- P63/mmc WSe2(0001) on P42/mnm SnO2(101): r2SCAN+rVV10 work of separation 0.472 J/m², shortest distance across the interface 2.95 Å, interface dipole -0.742 eV
- bismuth tellurium bromide (space group P6₃mc, hexagonal): r2SCAN+rVV10 cell volume per atom 35.1 A^3/atom
- La₃In₂Ga₂ (space group C2/m, monoclinic): r2SCAN plasma frequency 2.68 eV, RMS Fermi velocity 3.58 ×10⁵ m/s, product of resistivity and mean free path 26.3 ×10⁻¹⁶ Ω m², minimum plasma frequency 2.16 eV, maximum plasma energy ħω_p 3.31 eV, ρλ along the most favorable axis 18.9 ×10⁻¹⁶ Ω m²
- ordered LaTe₂Se₀.₅S₀.₅ (space group Amm2, orthorhombic), temp. 300 K: r2SCAN+rVV10 median group speed of heat-carrying modes in the direction of poorest heat conduction 1.5 km/s, median τ_ph (heat carriers, lowest-κ direction) 39 ps
- MnV₅O₁₂ (space group C2, monoclinic), (001) surface plane, top layer half a layer of O, then O and O: r2SCAN work function 5.64 eV
- Ca3SiO (space group Pnma), +0.5% biaxial strain in the (010) plane: r2SCAN calculated band gap 0.33 eV; vs experimental value: unstrained Ca3SiO (Pnma): band gap 0.87 eV (powder, diffuse reflectance)
- Cs2NaBiCl6 (space group Fm-3m): r2SCAN+rVV10 and r2SCAN centre wavenumber of the strongest Raman band 108 cm⁻¹, percentage share of the strongest Raman line in the spectrum's area 83, scattering efficiency of the strongest Raman-active phonon 580 ×10⁻⁹ per cm per sr, total Raman scattering efficiency 710 ×10⁻⁹ per cm per sr, isotropic average of the electronic dielectric tensor 2.97
- CaAs₂O₆ (space group P-31m, trigonal), Si substituting for As, under the most favorable growth conditions for the defect: r2SCAN with HSE06 band edges (remark: further charges may be stable) formation energy with the Fermi level at midgap 1.10 eV